TlCaScBr₆ (space group P-31c); r²SCAN+rVV10; nearest neighbours (Sc–Br) 2.66 Å; nearest neighbours (Ca–Br) 2.87 Å; nearest neighbours (Tl–Br) 3.25 Å
Cr₄GeAsN₂ (space group P-6m2); r²SCAN; theoretical band gap 0.00 eV
AuI (space group Cmcm); HSE06+D3(BJ); volume 31.3 Å³/atom; vs expt.: AuI (P42/ncm): volume 32.48 Å³/atom (diffraction)
CeCoFe₂O₆ (space group Pnn2); r²SCAN; Curie temperature 532 K; mean field temperature 776 K; Curie Weiss temperature -594 K; magnon bandwidth 104 meV
NbPt₂ (space group Fd-3m); PBEsol; density of states within about 0.2 eV of the Fermi level 1.101 states/eV per atom; shear modulus (Hill average) 129.9 GPa; Young's modulus (Hill average) 335.3 GPa; elastic constant C11 389.6 GPa; elastic constant C12 205.6 GPa; elastic constant C44 163.7 GPa
TlHIF7 (space group P-1); r²SCAN; hole density of states mass 5.6 m_e; effective density of valence states at 300 K 3.3e+20 per cm³; distance to the next valence band 0.08 eV
In₂ZrF₆ (space group P-3m1); r²SCAN+rVV10; exfoliation energy 17.8 meV/Å²; exfoliation energy 56 meV/atom; layer ionisation energy 6.24 eV; layer electron affinity 1.98 eV; layer thickness between outermost nuclei 5.45 Å
In₃V₂F₉ (space group R-3c); r²SCAN+U; energy above hull 103 meV/atom; density 4.37 g/cm³
Zr₄SnS₈ (space group R-3m); r²SCAN; unscreened plasma energy of free electrons 2.59 eV; least unscreened plasma energy over polarisations 0.54 eV; lowest plasmon 1.20 eV; width of clear window above plasmon 0.45 eV; sunlight absorbed by an opaque piece 68 %; daylight through a 10 nm film 61 %
Mg2Zn3Te5 (space group I-4m2); r²SCAN; theoretical widest gap near the Fermi level 2.054 eV; theoretical gap between filled and empty levels 2.054 eV
Mg₃Pd₄Sn₂ (space group P-3m1); r²SCAN; energy of formation -0.61 eV/atom
Fe₅Pt₄ (space group I4/mmm); r²SCAN+DMFT at 600 K with a fixed double counting; magnetic ions' share of the states at the poorer edge of the gap by DMFT, taken as 0 if there is no gap or a wide band sets it 0.00 %; mean lasting moment of the Fe atoms by DMFT 2.24 μB
Sn₃GeS₂Se₆ (space group P3m1), +0.8% isotropic strain within the (0001) plane; rVV10; lowest optical phonon at the zone centre (negative if imaginary) 16.25 cm⁻¹
Ni₂SnSb (space group Pmmn), substitutional As impurity at the Sb site (As_{Sb}), on 1 of 8 sublattice sites; r²SCAN; lattice constant a 3.945 Å; lattice constant b 5.061 Å; lattice constant c 6.735 Å; mean distance from the doped site to its 6 nearest neighbours 2.455 Å; change in volume per atom -1.113 %
GaRuF₆ (space group R-3); r²SCAN; rms displacement along one axis at 0 K (Ga) 0.037 Å; rms displacement along one axis at 0 K (Ru) 0.032 Å; rms displacement along one axis at 0 K (F) 0.060 Å
pyrite-type PdSb₂; r²SCAN; states at Fermi level with spin-orbit coupling 0.29 per eV per atom